First-principles data

r2SCAN+U gives Y2FeO5 in Pnma (at 300 K) a lattice thermal conductivity (a) of 4.2 W/(m K), a lattice thermal conductivity (b) of 8.5 W/(m K) and a lattice thermal conductivity (c) of 4.2 W/(m K).
r2SCAN gives MgZnS₂ in Pmn2₁ (temp. 600 K) a lattice thermal conductivity of 6.7 W/(m K), an isotopically pure lattice thermal conductivity of 6.8 W/(m K), a lattice thermal conductivity in 100 nm grains of 4.1 W/(m K), a lattice thermal diffusivity of 3.5 mm²/s, an isochoric heat capacity of 1.90 MJ/(m³ K) and a heat capacity weighted anharmonic linewidth percent of frequency of 2.8.
r2SCAN predicts that Ca₃BN₃ in P6₃/m (temp. 600 K) has a lattice thermal conductivity (a) of 3.8 W/(m K), a lattice thermal conductivity (b) of 3.8 W/(m K) and a lattice thermal conductivity (c) of 4.9 W/(m K).
r2SCAN predicts that monoclinic lutetium oxide (temp. 600 K) has a lattice thermal conductivity of 2.6 W/(m K), an isotopically pure lattice thermal conductivity of 2.6 W/(m K), a lattice thermal conductivity in 100 nm grains of 2.2 W/(m K), a lattice thermal diffusivity of 0.86 mm²/s, an isochoric heat capacity of 3.04 MJ/(m³ K) and a heat capacity weighted anharmonic linewidth percent of frequency of 6.6.
r2SCAN gives Ba3Zr2TiO9 in P-3m1 (at 600 K) a lattice thermal conductivity (a) of 3.0 W/(m K), a lattice thermal conductivity (b) of 3.0 W/(m K) and a lattice thermal conductivity (c) of 3.0 W/(m K).
r2SCAN gives In₄Sb₂S₉ in P3̄c1 (temp. 300 K) a lattice thermal conductivity of 1.2 W/(m K), an isotopically pure lattice thermal conductivity of 1.2 W/(m K), a lattice thermal conductivity in 100 nm grains of 1.0 W/(m K), a lattice thermal diffusivity of 0.70 mm²/s, an isochoric heat capacity of 1.65 MJ/(m³ K) and a heat capacity weighted anharmonic linewidth percent of frequency of 7.4.
r2SCAN+rVV10 predicts that ZnGa₂Te₂Se₂ in P1 (temp. 600 K) has a lattice thermal conductivity (a) of 2.8 W/(m K), a lattice thermal conductivity (b) of 3.0 W/(m K) and a lattice thermal conductivity (c) of 3.5 W/(m K).
r2SCAN+rVV10 predicts that GaSiSe in R-3m (at 600 K) has a lattice thermal conductivity (a) of 16 W/(m K), a lattice thermal conductivity (b) of 16 W/(m K) and a lattice thermal conductivity (c) of 1.2 W/(m K).
r2SCAN+U gives FePdPt2O6 in Cmmm (at 300 K) a lattice thermal conductivity of 32 W/(m K), an isotopically pure lattice thermal conductivity of 33 W/(m K), a lattice thermal conductivity in 100 nm grains of 15 W/(m K), a lattice thermal diffusivity of 12 mm²/s, an isochoric heat capacity of 2.70 MJ/(m³ K) and a heat capacity weighted anharmonic linewidth percent of frequency of 0.75.
r2SCAN predicts that Yb₃P₆O₆N₈ in P3̄ (temp. 300 K) has a lattice thermal conductivity of 1.4 W/(m K), an isotopically pure lattice thermal conductivity of 1.4 W/(m K), a lattice thermal conductivity in 100 nm grains of 1.4 W/(m K), a lattice thermal diffusivity of 0.64 mm²/s, an isochoric heat capacity of 2.24 MJ/(m³ K) and a heat capacity weighted anharmonic linewidth percent of frequency of 4.2.
r2SCAN+rVV10 predicts that AlSe in P63mc (at 600 K) has a lattice thermal conductivity (a) of 16 W/(m K), a lattice thermal conductivity (b) of 16 W/(m K) and a lattice thermal conductivity (c) of 0.77 W/(m K).
r2SCAN gives ScInO₃ in R3̄ (temp. 300 K) a lattice thermal conductivity of 11 W/(m K), an isotopically pure lattice thermal conductivity of 11 W/(m K), a lattice thermal conductivity in 100 nm grains of 6.0 W/(m K), a lattice thermal diffusivity of 4.3 mm²/s, an isochoric heat capacity of 2.66 MJ/(m³ K) and a heat capacity weighted anharmonic linewidth percent of frequency of 1.7.
r2SCAN gives KNd₂NbO₆ in C2/m (temp. 300 K) a lattice thermal conductivity (a) of 4.1 W/(m K), a lattice thermal conductivity (b) of 5.0 W/(m K) and a lattice thermal conductivity (c) of 3.5 W/(m K).
r2SCAN+rVV10 gives indium monotelluride (InTe) in R3̄m (temp. 300 K) a lattice thermal conductivity (a) of 6.8 W/(m K), a lattice thermal conductivity (b) of 6.8 W/(m K) and a lattice thermal conductivity (c) of 1.2 W/(m K). As measured, InTe (I4/mcm) has a thermal conductivity of 0.5 W/(m K) (300 K, lattice part, approximate) and a thermal conductivity of 1.2 W/(m K) (single crystal, along c, 300 K, less the electrons' part, PPMS thermal transport option).
r2SCAN+rVV10 gives Sr₂MgSbAs in Cmc2₁ (temp. 300 K) a lattice thermal conductivity of 2.8 W/(m K), an isotopically pure lattice thermal conductivity of 2.8 W/(m K), a lattice thermal conductivity in 100 nm grains of 1.9 W/(m K), a lattice thermal diffusivity of 2.2 mm²/s, an isochoric heat capacity of 1.27 MJ/(m³ K) and a heat capacity weighted anharmonic linewidth percent of frequency of 1.2.
r2SCAN+U gives KBaMnO₄ in Pnma (temp. 300 K) a lattice thermal conductivity (a) of 0.77 W/(m K), a lattice thermal conductivity (b) of 0.74 W/(m K) and a lattice thermal conductivity (c) of 0.72 W/(m K).